DFT results

PBEsol+DMFT gives Co2AlGa (Fm-3m) an electronic heat capacity coefficient of 5.460 mJ/(mol K²).

PBEsol+DMFT gives niobium(II) oxide (NbO) (Pm-3m) an electronic heat capacity coefficient of 2.560 mJ/(mol K²). In the lab, it shows a Sommerfeld coefficient of 2.48 mJ/(mol K²) (ordered defect NaCl).

PBEsol+DMFT gives WC-type molybdenum monophosphide (MoP) ((11-20) biaxial strain, ε = +1%) an electronic heat capacity coefficient of 2.030 mJ/(mol K²). In experiments on MoP (P-6m2), the Sommerfeld coefficient is 2.38 mJ/(mol K²) (from the heat capacity, on a single crystal).

PBEsol+DMFT predicts that Ru3CuNi2Pt2 (Fmmm) ((001) biaxial strain, ε = -1%) has an electronic heat capacity coefficient of 41.888 mJ/(mol K²).